r²SCAN+U+rVV10 run on MnTiBr5 (space group Cm, monoclinic) finished: mass per unit volume = 4.26 g/cc
DFT (PBEsol) run on Zr2Ga (space group I4/mcm, tetragonal) finished: product of resistivity and electron mean free path along the c direction = 8.838 10⁻¹⁶ Ω m²
r²SCAN+rVV10 with independent particles and r²SCAN+rVV10's gap run on CdInGaSe4 (space group I-4, tetragonal) finished: high-frequency dielectric constant ε∞ in the independent-particle approximation = 7.30, polarization anisotropy of the absorption onset = 0.25 eV
the Bethe-Salpeter equation (on r²SCAN's bands) run on Na32O15 (space group Im-3m, cubic), gap: G0W0 finished: Bethe-Salpeter binding energy Eb of the first singlet exciton = 0.474 eV, total oscillator strength density of the lowest-lying bright exciton = 2.39 per nm³, oscillator strength f of the lowest-energy bright exciton, maximized over light polarization = 2.4 per nm³, ΔEST = 312.5 meV
DFT (PBEsol) run on Cs2TeI6 (space group Fm-3m), at 2 GPa (remark: without LO-TO splitting) finished: highest Γ-point phonon frequency = 175 1/cm
DFT (r2SCAN) run on Ce2N2Se (space group P-3m1) finished: r2SCAN BTE coherent share of κ_lat at room temperature = 1 %, highest-to-lowest directional ratio of lattice thermal conductivity κl at room temperature obtained by solving the BTE with r2SCAN force constants = 1.59, Γ_4ph/Γ_total of heat-carrying phonons at room temperature (r2SCAN, BTE) = 5 %
PBE0@PBE run on K2IF (space group P4/mmm) finished: calculated VBM–CBM gap = 6.14 eV
DFT (PBE) run on Co3B (space group Pnma) finished: average volume per atom = 9.4 Å³/atom [measured: volume 9.54 Å³/atom (diffraction)]
DFT (r2SCAN) run on MgIn2S4 (space group Imma, orthorhombic) finished: mass per unit volume = 4.07 g/cc, decomposition energy ΔEd (compound minus competing phases) = -7 meV/atom, E_coh = 3.66 eV atom⁻¹ [measured: MgIn2S4 (spinel, Fd-3m): density 4.132 g/cm³ (X-ray density)]
DFT (PBEsol) run on CsCl-type MgAg, under an applied pressure of 10 GPa finished: density of states within about 0.2 eV of the Fermi energy = 0.258 states/eV per atom, mean Fermi speed = 12.94 10⁵ m/s, Voigt–Reuss–Hill shear modulus = 43.65 GPa, polycrystalline Young's modulus (Hill) = 116.5 GPa, stiffness matrix element C11 = 140.9 GPa, stiffness matrix element C12 = 105.0 GPa [measured: MgAg (Pm-3m) at ambient pressure: C11 85 GPa, C12 56.35 GPa (single crystal, 300 K, ultrasonic pulse-echo)]
DFT (PBEsol) run on SrCdSi (space group P-6m2, hexagonal) finished: bulk resistivity × MFP, directional mean = 26.23 10⁻¹⁶ Ω m², product of resistivity and electron mean free path in the ab plane = 24.24 10⁻¹⁶ Ω m², product of resistivity and electron mean free path along the c direction = 31.35 10⁻¹⁶ Ω m², polycrystalline Poisson's ratio ν (Hill average) = 0.239, vL (polycrystal) = 4.265 km s⁻¹, transverse sound velocity vt of the polycrystalline aggregate = 2.496 km s⁻¹
r²SCAN+U run on MnSO3·H2O (space group C2, monoclinic) finished: net spin moment = 0.00 Bohr magnetons per atom
a learned potential, quasi-harmonic to first order, on a structure that the potential relaxed and DFT didn't run on ZnFe2Te4O12 (space group I-42d, tetragonal) finished: αc (300 K, MLIP) = 16.7 10⁻⁶/K
DFT (r2SCAN) run on Re4Rh3Ge (space group P-6m2, hexagonal) finished: average volume per atom = 14.2 Å³/atom
PET-OMat-S (machine-learned potential) run on Al2AsSb (space group P-4m2, tetragonal) (remark: without LO-TO splitting) finished: highest Γ-point phonon frequency = 349 1/cm
PET-OMat-S (machine-learned potential) run on Ge2SiN4 (space group Cc) finished: average volume per atom = 11.0 Å³/atom
rev-vdW-DF2 run on BaAlGe (space group P-6m2, hexagonal) finished: mass per unit volume = 4.67 g/cc, DOS at EF = 0.54 per eV per atom
DFT (r2SCAN) run on KOCN (space group Amm2, orthorhombic) finished: calculated smallest direct gap = 4.84 eV
GW (G0W0 from r²SCAN) run on calcite-type AlBO3 finished: calculated VBM–CBM gap = 9.43 eV
PET-OMat run on Ni2MnGeO6 (space group R3, rhombohedral) finished: isochore slope dP/dT at room temperature computed with a machine-learned force field = 3.83 MPa/K
DFT (r2SCAN) run on NaInSe2 (space group R-3m, rhombohedral) finished: net spin moment = 0.00 Bohr magnetons per atom
DFT (PBEsol) run on rock-salt NaCl (space group Fm-3m) finished: me* = 0.39 m0
DFT (PBEsol) run on LiNi4In (space group F-43m, cubic) finished: enthalpy of formation = -0.11 eV atom⁻¹
DFT (PBEsol) run on HfZrN2 (space group P4/mmm, tetragonal), at the lattice parameters of HfZrC2 finished: frequency of the lowest Γ-point optical mode (negative values denote imaginary frequencies) = 161.4 1/cm, phonon resistivity ρph perpendicular to c at room temperature = 15.99 μΩ·cm, 300 K lattice-scattering resistivity along c = 15.75 μΩ·cm, λep = 0.847, electronic MFP λe (T = 300 K) = 4.473 nm